First-principles data

| Crystal | Symmetry | Case | Method | Calculated energy band gap [eV] | expt. |
|---|---|---|---|---|---|
| Na2Li3(N3)5 | #12 | - | HSE06 | 5.0 | - |
| GaAl2N3 | #139 | -2.25% biaxial strain in the (100) plane | GW (G0W0@PBE) | 4.3 | GaAl2N3 (alloy, P63mc): band gap = 4.87 eV (film, optical transmittance and reflectance) |
| HgCd3S4 | #12 | - | r2SCAN+rVV10 | 1.8 | - |
| Na6MgCH4Cl8 | #216 | - | r²SCAN | 5.7 | - |
| Ti3SiO8 | #10 | - | HSE06 | 3.1 | - |
| famatinite Cu3SbS4 | I-42m | - | HSE06 | 0.4 | band gap = 0.74 eV (famatinite, 298 K) |
| Sr4NiPdCu2 | #6 | - | r²SCAN | 0.0 | - |
| InP | - | -0.75% biaxial strain in the (111) plane | GLLB-SC | 1.5 | unstrained InP (cubic (-43m), F-43m): band gap = 1.35 eV |
| Au5Sn | R32 | +2.4% uniaxial strain along [0001], other dimensions held | PW91 | 0.0 | unstrained Au5Sn (R32): band gap = 0 eV (a metal, no gap) |
| RbNbWO6 | Ima2 | - | r²SCAN | 3.3 | - |
| NH4NaI2 | #111 | - | r2SCAN+rVV10 | 3.5 | - |
| Ra2SrMoO6 | #148 | start: r²SCAN | GW (G0W0@r2SCAN) | 3.8 | - |
| MgCdSe2 | R3m | - | HSE06@PBE | 2.2 | - |
| ZrInN2 | #123 | - | PBEsol | 0.0 | - |
| LiMgAuSn | #216 | - | PBE | 0.0 | - |
| BaSiP2 | #122 | - | r2SCAN+rVV10 | 1.0 | - |
| AlV2BO8 | #82 | - | HSE06 | 4.8 | - |
| NiFe5O8 | #166 | - | r2SCAN+U | 0.3 | - |
| Na2TeI6 | #148 | - | HSE06 | 2.5 | - |
| Sc2ZrAs2Se2 | Pmmm | - | PBEsol | 0.0 | - |
| zinc-blende CdTe | F-43m | -1.5% biaxial strain in the (001) plane | HSE06 | 1.6 | unstrained CdTe (F-43m): band gap = 1.51 eV (single crystal, 300 K, optical absorption) |
| (HF)3(NF3) | #148 | - | HSE06 | 9.2 | - |
| SrO2 | #62 | - | HSE06 | 4.5 | - |
| rock-salt MgSe | Fm-3m | +1.8% shear strain between [110] and [001] | PBEsol | 1.7 | unstrained MgSe (zinc blende, F-43m): band gap = 4.05 eV (300 K) |
| CuAu-ordered GaAlN2 | P-4m2 | +0.8% biaxial strain in the (001) plane | GW (G0W0@PBE) | 4.3 | - |
| zincblende HgTe | - | at 4 GPa | HSE06 | 0.2 | HgTe (F-43m) at ambient pressure: band gap = 0 eV (a semimetal, at an unstated temperature) |
| Cu3PtTe2I3 | #156 | - | r2SCAN+rVV10 | 0.3 | - |
| Mg2NiCd2Zn | #22 | +1% uniaxial strain along [100] | PBEsol | 0.0 | - |
| GaN | - | at 12 GPa | HSE06@PBE | 3.7 | GaN (P63mc) at ambient pressure: band gap = 3.39 eV (300 K) |
| Nb6PtAg | #200 | - | PBE | 0.0 | - |
| ZnAl2O4 spinel | #227 | - | LAK | 5.0 | - |
| MoFeB | Fmmm | +3% biaxial strain in the (001) plane | LDA | 0.0 | - |